DFT results

InSeBr [P63mc] by GW (G0W0@LDA) => calculated minimum direct band gap 2.453 eV
rhombohedral Ba$_{2}$BiO$_{6}$Ta by HSE06 => calculated minimum direct band gap 3.641 eV; vs measured: Ba2BiO6Ta (R-3): band gap 3.2 eV (film, 40 nm, optical absorption)
cubic BiRuV [F$\bar{4}$3m, cubic] by M08-HX => calculated minimum direct band gap 3.973 eV
monoclinic GeSe$_{4}$Sn [C2, monoclinic], -3% [100] uniaxial strain, lateral dimensions fixed by HSE06 => calculated minimum direct band gap 2.418 eV, E$_{strain}$ 2.025 meV per atom, uniaxial stress (tension positive) -0.717 GPa
trigonal Bi$_{2}$O$_{6}$Sr [P$\bar{3}$1m, trigonal], 5 GPa by DD-RSH-CAM => calculated minimum direct band gap 4.316 eV
trigonal Al$_{2}$GaN$_{3}$ [P$\bar{3}$m1, trigonal] by r²SCAN => calculated minimum direct band gap 4.769 eV; vs measured: Al2GaN3 (alloy, P63mc): band gap 4.87 eV (film, optical transmittance and reflectance)
TaVO5 [Pmc21], +1.5% biaxial strain in the (001) plane by HSE06 => calculated minimum direct band gap 3.084 eV
tetragonal As$_{2}$BGaSi$_{4}$ [I$\bar{4}$, tetragonal], keeping the GaBSi$_{4}$P$_{2}$ lattice by HSE06 => calculated minimum direct band gap 0.520 eV